First-principles data

With DFT-r2SCAN, we obtain for the La-Ru-Rh-Ir compound La6RuRh2Ir (space group R3) a volume-normalized absorption cross section of a small nanosphere in water (400–700 nm) of 13 μm²/μm³ and a volume-normalized absorption cross section of a small nanosphere in water (700–1350 nm) of 5.1 μm²/μm³.

Calculations on Ti3GeO8 (space group C222) with DFT-r2SCAN yield a Vzz(Ge) of -0.123 ×10²¹ V/m², a germanium electric field gradient (EFG) asymmetry parameter of 0.20, a magnitude of the Ge quadrupole coupling constant of 0.583 MHz and a highest NQR transition frequency for Ge of 0.097 MHz.

Calculations on the (10-11) surface plane of calcium nickel copper silicide (Ca2Ni3CuSi2) (space group P3m1) (terminated by a half layer of Ni, with Si beneath) with DFT-r2SCAN yield a work function φ of 4.37 eV.

With DFT-r2SCAN, we obtain for CdSn2Se2Te (space group P3m1) a lowest q = 0 optical phonon frequency ν_opt (minus sign if imaginary) of 34.50 cm^-1.

With HSE06+D3, we obtain for Bi4As2S3 (space group P-3m1) an E_form of the lowest-energy stoichiometric antisite pair of 1.28 eV.

Calculations on a neutral missing Se atom in indium molybdenum selenide (InMo3Se3) (space group P63/m) (selenium chemical potential at its upper limit) with r2SCAN+rVV10 (remark: ends as In on Se's site beside a vacancy of In) yield a formation energy E_f of 3.26 eV.

Calculations on C13H8CuN7S (space group P21/m) with r2SCAN+rVV10 yield an in-plane me* of 28 m_e, a density-of-states mass of conduction electrons of 15 m_e, an effective conduction band density of states (300 K) of 1.4e+21 cm⁻³, an energy separation to the next conduction band of 0.00 eV, a valence-band hole effective mass of 1.7 m_e and a hole eff. mass (in-plane) of 1.2 m_e.

With r2SCAN+rVV10, we obtain for LaAsTe (space group P4/nmm) a mean atomic volume of 28.2 Å³ per atom. Experiment gives LaAsTe (Pnma) a volume of 28.05 Å³/atom (153 K, diffraction).